First-principles data

compound & space group & method & result & experimental value \\
\hline
rhombohedral BaSiH$_{6}$ & R$\bar{3}$m, #166 & HSE06 & calculated E$_{g}$^dir 4.18 eV & - \\
kalsilite (KAlSiO$_{4}$) & P6$_{3}$, #173 & HSE06 & calculated E$_{g}$^dir 6.43 eV & - \\
monoclinic CoMnF$_{6}$ & C2, #5 & r2SCAN+U & calculated E$_{g}$^dir 1.15 eV & - \\
rhombohedral ScIn$_{3}$O$_{6}$ & R3, #146 & HSE06 & calculated E$_{g}$^dir 3.86 eV; D$_{calc}$ 6.48 g/cm³; decomposition energy (negative if stable) 40 meV atom⁻¹ & - \\
orthorhombic NaHgVO$_{4}$ & Cmcm, #63 & HSE06 & calculated E$_{g}$^dir 3.88 eV & - \\
orthorhombic NaBa$_{3}$SnSb & Pmn2$_{1}$, #31 & HSE06 & calculated E$_{g}$^dir 0.52 eV & - \\
orthorhombic Rb$_{2}$O$_{2}$ & Immm, #71 & r2SCAN & calculated E$_{g}$^dir 2.35 eV & - \\
Ca2CuPBr2 & P63/mmc & HSE06 & calculated E$_{g}$^dir 2.53 eV & - \\
tetragonal Ba$_{3}$Cu$_{2}$Sc$_{2}$O$_{5}$S$_{2}$ & I4/mmm, #139 & HSE06 & calculated E$_{g}$^dir 2.97 eV & band gap 3.27 eV (powder, diffuse reflectance) \\
Ba2SrWO6 & R-3 & r2SCAN & calculated E$_{g}$^dir 3.46 eV & - \\
monoclinic Li$_{4}$AlTaN$_{4}$ & P2/m, #10 & HSE06 & calculated E$_{g}$^dir 2.39 eV; D$_{calc}$ 5.51 g/cm³; decomposition energy (negative if stable) 137 meV atom⁻¹ & - \\
monoclinic Al$_{2}$VO$_{4}$(PO$_{4}$) & C2, #5 & PBE0 & calculated E$_{g}$^dir 6.22 eV; D$_{calc}$ 2.06 g/cm³ & - \\
cubic LiAlF$_{4}$ & F$\bar{4}$3m, #216 & PBE & calculated E$_{g}$^dir 7.11 eV & - \\
tetragonal Cs$_{2}$PdF$_{4}$ & I4/mmm, #139 & r2SCAN+rVV10 & calculated E$_{g}$^dir 2.70 eV & - \\
monoclinic KBaBiCl$_{6}$ & Pc, #7 & HSE06 & calculated E$_{g}$^dir 4.76 eV & - \\
monoclinic CaCu$_{2}$TeBr$_{2}$ & C2/m, #12 & HSEsol & calculated E$_{g}$^dir 1.53 eV; bandgap calculated with spin–orbit coupling (SOC) 0.39 eV; D$_{calc}$ 4.70 g/cm³; decomposition energy (negative if stable) 4 meV atom⁻¹ & - \\
rhombohedral Hg$_{2}$SiF$_{6}$ & R3m, #160 & r2SCAN & calculated E$_{g}$^dir 2.53 eV & - \\
alpha-MnTe & P63/mmc & HSE06 & calculated E$_{g}$^dir 2.14 eV & smallest direct gap 1.3 eV (NiAs type, approximate) \\
AuSiP & R3m & HSE06 & calculated E$_{g}$^dir 1.65 eV; D$_{calc}$ 6.95 g/cm³ & - \\
monoclinic SbI$_{3}$ & C2/m, #12 & r2SCAN+rVV10 & calculated E$_{g}$^dir 1.99 eV & SbI3 (R-3): band gap 2.3 eV \\
orthorhombic Fr$_{2}$AgTaS$_{4}$ & Fddd, #70 & HSE06 & calculated E$_{g}$^dir 3.61 eV & - \\
cubic Rb$_{2}$SCl$_{6}$ & Fm$\bar{3}$m, #225 & r2SCAN+rVV10 & calculated E$_{g}$^dir 2.45 eV & - \\
rhombohedral CaLu$_{2}$Se$_{4}$ & R$\bar{3}$m, #166 & HSE06+D3 & calculated E$_{g}$^dir 3.12 eV; D$_{calc}$ 6.59 g/cm³; decomposition energy (negative if stable) 58 meV atom⁻¹ & CaLu2Se4 (rhombohedral): density 6.1 g/cm³ (X-ray) \\
tetragonal KNa$_{2}$NbO$_{4}$ & I$\bar{4}$2m, #121 & HSE06 & calculated E$_{g}$^dir 6.17 eV & - \\